Simulation summary

r²SCAN run on GaCa2Ge (#38) finished: interband imaginary permittivity ε″ at 3 eV = 13, interband imaginary permittivity ε″ at 5 eV = 6.2
r2SCAN+U run on Mn4MgCu3O12 (#204) finished: heat of formation = -1.6 eV atom⁻¹
r²SCAN run on triclinic neodymium orthoborate, temp. 300 K finished: median mean free path Λ of thermal energy carriers = 16 nm, median group speed of heat-conducting phonon modes = 2.9 km/s, median τ_ph (heat carriers) = 4.7 ps
r²SCAN run on NdGaO3 (Pnma) (remark: 4f levels left out) finished: slope of E_g versus pressure = 66.2 meV/GPa, calculated volumetric deformation potential of the energy gap = -12.3 eV, calculated change in the smallest direct energy gap per unit volumetric strain = -10.9 eV, bulk modulus = 185 GPa [expt.: bulk modulus 177 GPa (isothermal equation of state from diffraction to 8.1 GPa)]
HSE12 run on Zr2TiC2 (#71), (001) biaxial strain, ε = +1% finished: mean atomic volume = 14 Å^3/atom
r²SCAN run on Ba2CoAuN (P4/mmm), (100) surface, ending in half a plane of BaAu over BaCoN finished: work function Φ = 2.1 eV
r²SCAN run on LuCu2Si (Cmcm), -1% biaxial strain in the (100) plane finished: longest Lu–neighbour distance in the first coordination sphere = 3.099 angstrom, out-of-plane strain ε_⊥ for the (100) orientation = 0.956 %
HSE run on PdNi3Co2 (#166) finished: calculated bandgap = 0.0 eV